Computed values

Crystal	Symmetry	Case	Functional	Remark	Result	observed
Al2AsP	P-4m2	-	r²SCANh	-	E_form -0.71 eV per atom	-
SmOF	R-3m	interstitial Sm	r²SCAN with HSE06 band edges	4f levels left out	charge-state transition level (+3/+2) referenced to the VBM 3.73 eV; charge-state transition level (+3/+2) under the CBM 2.51 eV; charge-state transition level (+2/+1) referenced to the VBM 4.04 eV; charge-state transition level (+2/+1) under the CBM 2.20 eV; charge-state transition level (+1/0) referenced to the VBM 5.03 eV; donor ionization energy (+1/0) 1.21 eV	-
Zr4Cu3As8	P-4m2	-	r²SCAN	-	V/N 17.7 Å³ per atom	-
ZnInGeAs3	Cm	point defect Sn(In), under the most favorable growth conditions for the defect	r²SCAN+rVV10 with HSE06 band edges	-	midgap formation energy -0.03 eV	-
TiNbRu2	P4/mmm	-	r²SCAN	-	V_zz(Ti) -0.83 ×10²¹ V/m²; η of the EFG at Ti 0.00; Ti quadrupolar coupling magnitude 4.96 MHz; Ti NQR frequency ν_NQR (highest line) 1.06 MHz; V_zz(Nb) 1.47 ×10²¹ V/m²; η of the EFG at Nb 0.00	-
Sr3Pm2PuN6	C2/m	-	r²SCAN shifted to the HSE06 gap	4f levels left out	calculated absorption onset relative to the band gap 0.25 eV; E_onset (direct absorption, α = 10/μm) 1.67 eV; direct contribution to the absorption coefficient at 589 nm 4.6 per μm; ideal solar cell efficiency for a 0.5 μm thick absorber with direct absorption only 24.9 %	-
cubic CoSi2(110) on a tetragonal NiSi3P4(102) substrate	-	-	r²SCAN+rVV10	-	shortest distance across the interface 2.20 Å; dipole potential step across the interface 0.0762 eV	-
Hf3Ni3PdAs4	Pm	-	r²SCAN	-	electronic density of states N(E_F) with SO coupling 0.10 per eV per atom	-
Ba4AgCuO6	Cmcm	at T = 300 K	r²SCAN	-	κ_L,a 3.7 W m-1 K-1; phonon thermal conductivity along b 3.2 W m-1 K-1; κ_L along c 3.3 W m-1 K-1	-
Hg2Ge2AsP3	C2	-	r²SCANh	-	V/N 22.9 Å³ per atom	-
TiMoReS6	Cm	-	LDA	-	electronic density of states near the Fermi level (within about 0.2 eV) 0.202 states/eV per atom	-
Ag2HgSiSe2S2	C2	-	r²SCAN	-	C46 0.7 GPa	-
Al2AmTe4	P4/nbm	-	r²SCAN+rVV10 shifted to the HSE06 gap	-	refractive index extrapolated to infinite wavelength 2.72; clamped-ion dielectric permittivity ε(∞) 7.37; refractive index at 589 nm 3.09; optical anisotropy Δn in the long-wavelength limit 0.154; birefringence at 589 nm 0.164; E_onset (direct absorption, α = 1/μm) 1.64 eV	-
Fd-3m MgAl2O4(100) on Fd-3m CoCr2O4(100)	-	-	r²SCAN+rVV10	-	shortest distance across the interface 1.90 Å	-
Sn2Hg2SeTe3	R-3m	-	HSE06	-	calculated energy gap 0.00 eV	-
RbTbO2	R-3m	-	HSE06, on r²SCAN+rVV10's cells	4f levels left out	pressure derivative of the HSE06 energy gap 9.4 meV per GPa; HSE06 band gap volume deformation potential -0.85 eV	-
silver monofluorophosphate (Ag2PO3F)	C2/c	point defect V(F)	r²SCAN with HSE06 band edges	-	charge-state transition level (+1/0) referenced to the VBM 1.55 eV; donor ionization energy (+1/0) 1.13 eV; acceptor ionization energy (0/-1) 1.71 eV; charge-state transition level (0/-1) under the CBM 0.96 eV	-
NbMnRuGa	F-43m	-	PBEsol+DMFT	-	largest long-lived d-shell local moment in the paramagnetic state 1.220 μB; maximum instantaneous local moment of a d shell 2.244 μB; mass enhancement factor 1.954	-
Al2CrS4	I-4	at T = 300 K	r²SCAN	-	κ_L,a 6.7 W m-1 K-1; phonon thermal conductivity along b 6.7 W m-1 K-1; κ_L along c 6.5 W m-1 K-1	-
TiVCrMn	P4mm	-	r²SCAN	-	⟨V_Bader⟩(Ti) 11.4 Å³; ⟨V_Bader⟩(V) 11.9 Å³; ⟨V_Bader⟩(Cr) 15.8 Å³; ⟨V_Bader⟩(Mn) 16.5 Å³	-
Sc2Rh2Zn	Immm	-	r²SCAN	-	L* value 75; a* (CIELAB colour) 1; colour coordinate b* 0.00; chroma C* 1	-
Ca5Pd	Pmma	-	r²SCAN	-	bare intraband plasma frequency ħω_p 2.80 eV; minimum unscreened plasma energy over polarizations 2.75 eV; lowest plasmon energy 8.65 eV; LSPR quality factor −ε′/ε″ (λ = 633 nm) 1.7; α_s (opaque sample) 29 %; visible light transmission (VLT) through a 10 nm film 61 %	-
CrI2Br	C2/m	-	r²SCAN+U+rVV10	-	net magnetization 0.75 Bohr magnetons per atom	-
AgBiP2Se6	R-3	using the r2SCAN-rVV10 relaxed structure	DD-RSH-CAM with spin-orbit coupling	-	calculated energy gap 1.79 eV	band gap 1.44 eV (single crystal, optical transmission)
(100)-oriented LaMnSi surface	P4/nmm	10.0 Å slab	PBEsol	-	net magnetization 0.58 Bohr magnetons per atom	-
Ti3V3Sn2	R32	-	r²SCAN	-	density ρ 6.55 g cm⁻³	-
La2MnO4	I4/mmm	-	r²SCAN+rVV10	not the ground state	electronic density of states near the Fermi level (within about 0.2 eV) 0.335 states/eV per atom; spin polarisation in the vicinity of the Fermi level -81.20 %; max. atomic spin moment m_s 3.873 μB	-
tetragonal Sr8Fe8O23	-	-	r²SCAN+U	-	PDOS(E_F) of strontium 4d orbitals per eV per atom of Sr 0.002; PDOS(E_F) of iron 3d orbitals per eV per atom of Fe 0.075; PDOS(E_F) of oxygen 2p orbitals per eV per atom of O 0.085	-
amorphous Mo50Si50	-	-	r²SCAN	a learned potential made the glass; this method failed its lab check	total thermal conductivity (T = 100 K) 1.52 W m-1 K-1; total thermal conductivity (T = 150 K) 2.16 W m-1 K-1; total thermal conductivity (T = 200 K) 2.75 W m-1 K-1; total thermal conductivity (T = 250 K) 3.33 W m-1 K-1; total thermal conductivity (T = 400 K) 5.05 W m-1 K-1; total thermal conductivity (T = 500 K) 6.20 W m-1 K-1	-
V5Ga2Si	I4/mcm	-	r²SCAN	-	C11 306 GPa; C12 38.0 GPa; C13 90.6 GPa; C33 253 GPa; C44 93.6 GPa; C66 103 GPa	-
cubic Ag(111)/cubic LaAlO3(110) contact	-	-	r²SCAN+rVV10 with HSE06 band edges	this method failed a lab check: a barrier's change between two metals on one substrate	Schottky barrier to the conduction band 1.23 eV; Schottky barrier to the valence band 3.64 eV	-
interface between crystalline HfTiC2 and amorphous HfO2, with 2 interfacial O atoms per nm²	-	-	r²SCAN	a learned potential made the glass	work function of the separated electrode 4.656 eV; rigid work of separation 3.748 J/m^2	-